Calculated properties

KCaAs (P63/mmc) by HSE06 => theoretical E_gap 1.49 eV
ordered PdSe1.5S0.5 (P21), start: HSE06 by GW (G₀W₀@HSE06) => theoretical E_gap 0.84 eV
ThTe2I2 (C2/m) by HSE06 => theoretical E_gap 1.53 eV
alpha-LiAlO2 (R-3m), at 4.5 GPa by rSCAN => theoretical E_gap 7.89 eV
GaAl2As2Sb (I-4m2) by HSE06@PBE => theoretical E_gap 1.68 eV
BaSiOTeSe (P212121) by HSE06+D3 => theoretical E_gap 2.94 eV
tantalum pentabromide (TaBr5) (C2/m) by HSE06 => theoretical E_gap 2.87 eV
AgNbO3 (R3c) by HSE06 => theoretical E_gap 3.37 eV; vs experiment: AgNbO3 (perovskite): band gap 2.8 eV
ThCr2Si2-type SrCo2Si2 by LAK => theoretical E_gap 0.00 eV
rock-salt barium telluride, +2% biaxial strain in the (110) plane by GW (G₀W₀@PBE) => theoretical E_gap 2.47 eV
Nowotny–Juza lithium zinc arsenide by HSE06+D3(BJ) => theoretical E_gap 1.60 eV; vs experiment: band gap 1.51 eV (300 K, optical absorption edge)
KCa2ScO4 (Cmmm) by HSE06 => theoretical E_gap 5.06 eV